Calculated properties

orthorhombic Ca₂InSi₂ in Cmmm, #65 by DFT-r2SCAN → ρλ along the worst axis 21.5 ×10⁻¹⁶ Ω m²
cubic Ba₂ZnH₆ in Fm3̄m, #225 by DFT-r2SCAN → ΔEf -0.48 eV per atom
beta-NiB₄O₇, at 600 K by r2SCAN+U → size of cubic forces relative to harmonic forces in per cent for classical thermal motion 14, percentage contribution of four-phonon processes to the scattering of heat-carrying phonons 6, 100 × κC/(κP + κC) 8
monoclinic La₈RhAg₂ in C2/m, #12 by DFT-r2SCAN → width of the photon-energy range with hyperbolic dispersion 0.00 eV, mean interband ε″ (800–2500 nm) 53
nesquehonite (MgCO₃·3H₂O) by DFT-HSE06 → calculated E_gap 7.10 eV
orthorhombic YNiGe₃ in Cmmm, #65 by HSEsol → unit-cell parameter a 4.015 angstrom, unit-cell parameter b 21.335 angstrom, unit-cell parameter c 4.032 angstrom [experiment: a = 4.06, b = 21.529, c = 4.063 Å (SmNiGe3-type orthorhombic, powder XRD, on the paper's own axes)]
orthorhombic Cr₂Ni₃Rh₃ in Pmmm, #47 by DFT-r2SCAN → m(Cr) 2.66 μB
orthorhombic K₄BaP₂S₈ in Ibam, #72 by r2SCAN+rVV10 → hole effective mass along b 2.9 m₀, hole effective mass along c 3.0 m₀, hole eff. mass (a direction) 4.2 m₀
rhombohedral MgAl₂TiO₆ in R3, #146, -3.6% uniaxial strain along [0001], other dimensions held by DFT-r2SCAN (remark: without LO-TO splitting) → top zone-centre optical mode 761 1/cm
trigonal CsAl(SO₄)₂ in P3̄m1, #164, holes by HSE06+SOC → Seebeck coefficient (1e+18 cm⁻³ doping, 300 K) 798 μV/K, Seebeck coefficient (1e+19 cm⁻³ doping, 300 K) 600 μV/K, Seebeck coefficient (1e+20 cm⁻³ doping, 300 K) 402 μV/K, Seebeck coefficient (1e+21 cm⁻³ doping, 300 K) 207 μV/K
tetragonal YMnSi(001) slab in P4/nmm, #129, terminated by Y over Si by DFT-r2SCAN → work function φ 2.68 eV
delafossite CuInO₂(011̄5) slab, terminated by a half-occupied layer of Cu over InO₂ by DFT-r2SCAN → surface relaxation Δz of the outer Cu atoms (relative to the slab center, outward positive) -0.94 angstrom